First-principles data

Task: estimate the WC result for rock-salt SrTe (at 2 GPa).
Answer: theoretical smallest valence-to-conduction band gap at the same k-point 2.212 eV
In the lab, SrTe (Fm-3m) at ambient pressure shows a smallest direct gap of 3.6 eV (optical spectroscopy).

Task: estimate the PBE result for RhTa (P4/mmm).
Answer: E_form -0.48 eV atom⁻¹

Q: What does r2SCAN give for Rb3YF6 (P21/c)?
A: The mass density is 3.66 g/cm³ and the atomisation energy per atom is 4.73 eV atom⁻¹.

Q: What does HSE06 give for AcLiAsH (P-6m2)?
A: The theoretical minimum direct energy gap is 2.02 eV and the mass density is 7.04 g/cm³.

Q: What does r2SCAN give for CrCeB4 (Pbam)?
A: The average volume per atom is 10.3 Å3/atom.

Task: estimate the r2SCAN result for Os3LaSi2 (P6/mmm).
Answer: mass density 12.51 g/cm³, energy above the convex hull of competing phases 234 meV per atom, atomisation energy per atom 6.67 eV atom⁻¹ and Fermi-level density of states 0.37 per eV per atom

Q: What does HSE06 give for CdSbAsO6 (P312)?
A: The average volume per atom is 12.0 Å3/atom.

Task: estimate the PET-MAD-S 1.6 (machine-learned potential) result for Sn2InPd2Au (P-3m1).
Answer: wavenumber of the lowest-lying optical phonon at the Brillouin zone centre (negative if imaginary) 38.31 cm^-1

Q: What does r2SCAN give for TcKO3 (Pm-3m)?
A: The theoretical E_gap is 0.00 eV.

Task: estimate the PBE result for Sm2SrBaSe4S (Cmc2_1) (remark: 4f moments left out).
Answer: magnetic moment 0.00 Bohr magnetons per atom

Task: estimate the PET-OMAD-S (machine-learned potential) result for Zn2SSe (P-4m2) (+1.5% biaxial strain in the (001) plane).
Answer: strain energy per atom 2.429 meV per atom and average of the two in-plane principal stresses (tension taken as positive) 1.243 GPa

Task: estimate the r2SCAN result for Sn2Co6Mn3As (Cmcm).
Answer: magnetic moment 1.35 Bohr magnetons per atom

Q: What does PBEsol, at 300 K with vibrations give for H-phase Ti2CS?
A: The mean atomic volume at room temperature from the PBEsol functional with lattice vibrations is 12.21 Å3/atom.
In experiments on it, the volume is 12.49 Å³/atom (diffraction).

Task: estimate the PBEsol result for AlB2-type ScB2 (P6/mmm) (at 5 GPa).
Answer: average volume per atom 9.6 Å3/atom
In the lab, ScB2 (P6/mmm) at ambient pressure shows a volume of 10.08 Å³/atom (diffraction).

Q: What does r2SCAN give for LiAsH2 (P-42_1m)?
A: The E_form is -0.16 eV atom⁻¹.

Task: estimate the B3LYP result for hexagonal diamond Si (-1.5% biaxial strain in the (10-10) plane).
Answer: theoretical E_gap 1.40 eV
Experiment gives unstrained Si (4-layer polytype, P63/mmc) a band gap of 1.2 eV (optical transmission).

Task: estimate the r2SCAN, initial state alone result for Bi2Pd3Se2 (C2/m) (element: Pd).
Answer: site-averaged Pd 3d5/2 BE (initial-state approximation) 335.91 eV and largest initial-state Pd 3d5/2 core-level shift between any two sites 0.03 eV

Task: estimate the rev-vdW-DF2 result for PtSnS2Se2 (P2/m) (remark: doubtful).
Answer: average electron effective mass 0.66 m_0

Q: What does r2SCAN+rVV10 give for Mn4UP2 (P4_2/mnm)?
A: The magnetic moment is 0.00 Bohr magnetons per atom.

Task: estimate the r2SCAN+U result for CrCu3F12 (R-3c).
Answer: mass density 4.42 g/cm³ and energy above the convex hull of competing phases -1 meV per atom

Task: estimate the r2SCAN result for ThCs2F6 (P-3).
Answer: E_form -3.79 eV atom⁻¹

Q: What does r2SCAN+rVV10 give for LaMnSiF (P4/nmm)?
A: The magnetic moment is 0.00 Bohr magnetons per atom.

Q: What does PBEsol give for Bi2Pd2Ba3S (P6_3/mmc)?
A: The magnetic moment is 0.00 Bohr magnetons per atom.

Q: What does r2SCAN+rVV10 give for ZnCl2 (R3)?
A: The magnetic moment is 0.00 Bohr magnetons per atom.

Q: What does r2SCAN+U give for MgLi2F4 (C2/m)?
A: The mass density is 2.76 g/cm³.

Q: What does derived from G0W0 from HSE06 give for BaBiF6 (P1)?
A: The G0W0 correction to the HSE06 band gap is 1.94 eV.

Q: What does PET-OMat-S+D3(BJ) (machine-learned potential) give for HgZnNCl (P3m1)?
A: The wavenumber of the lowest-lying optical phonon at the Brillouin zone centre (negative if imaginary) is 25.10 cm^-1.

Q: What does PBEsol give for TiNi2Al (Fm-3m)?
A: The theoretical E_gap is 0.00 eV.
Experimentally, it has a band gap of 0 eV (Heusler, a metal, no gap).

Task: estimate the r2SCAN+rVV10 result for LaLiSiS4 (Ama2).
Answer: average volume per atom 21.7 Å3/atom

Task: estimate the r2SCAN+rVV10 result for La2BaS4 (I-42d).
Answer: magnetic moment 0.00 Bohr magnetons per atom

Task: estimate the LDA result for a neutral Nb-site vacancy (VNb) in NbZrO4 (P-4m2) (24-atom cell).
Answer: average displacement of first-nearest-neighbor atoms away from the defect site 0.258 Å and maximum host-atom displacement Δr_max 0.401 Å

Task: estimate the PBEsol result for tetragonal CaSi2.
Answer: mean density of states in a window of roughly ±0.2 eV centred on EF 0.262 states/eV per atom, polarization-averaged intraband plasma energy 4.034 eV, intraband plasma energy for polarisation parallel to the basal plane 4.407 eV, ωp ∥ c 3.158 eV, direction-averaged ρλ 21.68 10⁻¹⁶ Ω m² and resistivity–mean free path product in the basal plane 18.96 10⁻¹⁶ Ω m²